At the full matrix elements in PBEsol, on HSE06's bands level, ZrSe3 (P21/m) shows a μ$_h$ from full matrix elements of 65 cm²/(V s).

At the r2SCAN+rVV10 level, the (001) facet of orthorhombic Mg1 N5 Ti4 (Immm, no. 71) (film 14.9 angstroms in thickness) shows a work function of 3.26 eV.

According to r2SCAN+D3(BJ), the (110) facet of tetragonal Rh1 Ti3 Zn2 (P4mm, no. 99) (film 4.4 angstroms in thickness) has a surface energy per unit area of 2.19 J/m2.

At the r2SCAN+D3(BJ) level, monoclinic Cl1 Se2 (C2/m, no. 12) shows a formation enthalpy of -0.17 eV atom⁻¹.

According to r2SCAN+rVV10, Na2Ca3PaTe6 (C2/m) has an electron effective mass at 19° from the normal to the bc plane of 8.4 m_0, an electron effective mass m$_e$* along the b direction of 8.7 m_0 and an effective mass of electrons at an angle of 19° to the crystallographic c axis of 21 m_0.

According to r2SCAN+rVV10 and r2SCAN, HfSeS (P3m1) has a main Raman peak position of 224 cm⁻¹, a percentage contribution of the strongest mode to the total integrated Raman intensity of 73, a differential Raman cross section per unit volume of the strongest line of 4900 ×10⁻⁹ per cm per sr, a Raman scattering efficiency integrated over the whole spectrum of 6700 ×10⁻⁹ per cm per sr and a mean ε$_∞$ of 8.64. Measurements on HfSeS (CdI2 type, P-3m1) find an electronic permittivity of 9.8 (in the basal plane, 298 K, infrared reflectance).

According to SG4, an atomically thin sheet of Bi1 Hf1 Te1 (parallel-stacked bilayer, Te on top of Hf) has an electronic DOS in a window of about ±0.2 eV centered on the Fermi energy of 0.470 states/eV per atom.

According to r²SCAN, LaMg2Cu (Cmcm) has a formation enthalpy of -0.17 eV atom⁻¹.

According to r2SCAN+rVV10, C2H8N4O6Zn (P-1) has an atomic volume of 9.1 Å3/atom. In the lab, it shows a volume of 9.72 Å³/atom (293 K, diffraction).

According to r²SCAN, cubic Ag1 Cu7 (Fm$\bar{3}$m, no. 225) has a shear modulus μ of 44.8 GPa, a modulus of elasticity of 122 GPa, a lateral contraction ratio ν of 0.37, a ρ$_{calc}$ of 9.38 g/cm³, a hydrostatic bulk modulus of 152 GPa and a universal anisotropy index A^U of 2.7.

According to HSE06, monoclinic C$_{14}$H$_8$O$_2$ (P2$_1$/c, no. 14) has a theoretical bandgap energy of 2.70 eV.

According to r2SCAN+rVV10, monoclinic Pu2 Rb3 Se6 Zr1 (C2/m, no. 12) has a plutonium 6d density of states at the Fermi energy per eV per plutonium atom of 0.20, a plutonium 5f density of states at the Fermi energy per eV per plutonium atom of 1.86, a zirconium 4d density of states at the Fermi energy per eV per zirconium atom of 1.25 and a selenium 4p density of states at the Fermi energy per eV per selenium atom of 0.041.

At the HSE06+D3(BJ) level, PtZr2S3Te3 (Cm) shows a theoretical E$_g$ (direct) of 0.481 eV.

At the r2SCAN+rVV10 level, monoclinic Br6 Ca3 Cd1 Cl2 (C2/m, no. 12) shows a minimum calcium–chlorine bond distance d$_{min}$ of 2.75 Å and a minimum cadmium–bromine bond distance d$_{min}$ of 2.76 Å.

At the r2SCAN+SOC level, monoclinic Ce1 O6 Ti2 (C2/c, no. 15) shows an intrinsic Seebeck coefficient at 900 K of 1021 μV/K.

At the r²SCAN level, orthorhombic Hf1 Ni10 Y1 (Pmmm, no. 47) shows a DOS at E$_F$ with SOC of 0.73 per eV per atom and a binding energy per atom relative to free atoms (SOC included) of 4.92 eV atom⁻¹.

At the r²SCAN level, tetragonal Pt3 S2 Se1 (P4$_2$/mmc, no. 131) (temperature: 300) shows a lattice thermal conductivity along the most conductive direction at room temperature (BTE, r2SCAN) of 48.92 W/(m·K), a mean κ$_{lat}$ at room temperature with no phonon–isotope scattering (r2SCAN phonon BTE) of 44.51 W/(m·K), a r2SCAN BTE 4ph share of heat-carrying phonon scattering at room temperature of 7.1 %, a κ-weighted median phonon MFP (r2SCAN, BTE, 300 K) of 171.1 nm, an aa component of the lattice thermal conductivity tensor at room temperature (BTE with r2SCAN force constants) of 48.92 W/(m·K) and a κ$_L$ along b at room temperature (r2SCAN, phonon BTE) of 48.92 W/(m·K).

At the HSE06 level, orthorhombic La1 O6 Sb1 Ti1 (Pna2$_1$, no. 33) shows a theoretical direct band gap of 4.43 eV, a theoretical electronic band gap E$_g$ with SOC included of 4.35 eV and a theoretical E$_g$^dir (with SOC) of 4.43 eV.

According to HSE06, LuAgO2 (P63/mmc) (+2.25% shear strain between [0001] and [1-100]) has a theoretical bandgap energy of 3.58 eV.

According to r2SCAN+rVV10, tetragonal Ba8 I1 Sb5 (I$\bar{4}$, no. 82) has a ρ$_{calc}$ of 5.29 g/cm³, an energy above the lowest-energy combination of other phases of -46 meV per atom and an E$_{coh}$ per atom of 3.83 eV atom⁻¹.

According to r²SCAN, trigonal Ag6 Ca2 In1 (P$\bar{3}$m1, no. 164) has an intraband plasma frequency of 4.74 eV, a v$_F$,rms of 6.87 ×10⁵ m/s, a ρλ of 16.6 ×10⁻¹⁶ Ω m², an ω$_p$,min of 4.41 eV, a maximum plasma energy ħω_p of 5.35 eV and a resistivity × MFP along the best axis of 13.7 ×10⁻¹⁶ Ω m².

According to r2SCAN+rVV10, the SrF$_2$ (110)/Ag (111) interface has an equilibrium interface separation d$_{eq}$ of 2.85 Å.

At the r²SCAN level, cubic In1 N1 Y3 (Pm$\bar{3}$m, no. 221) shows a shear modulus μ of 69.8 GPa, a modulus of elasticity of 167 GPa, a lateral contraction ratio ν of 0.20, a ρ$_{calc}$ of 5.90 g/cm³, a hydrostatic bulk modulus of 92.1 GPa and a universal anisotropy index A^U of 0.00.

According to r2SCAN+SOC, a neutral Bi-on-Mg antisite (site 1 of 3) in orthorhombic Bi1 Mg5 Y6 (Immm, no. 71) (24-atom cell, chemical potentials of the pure elements) (remark: doubtful: it includes the strain energy of another functional's geometry) has an E$_f$ of -1.39 eV.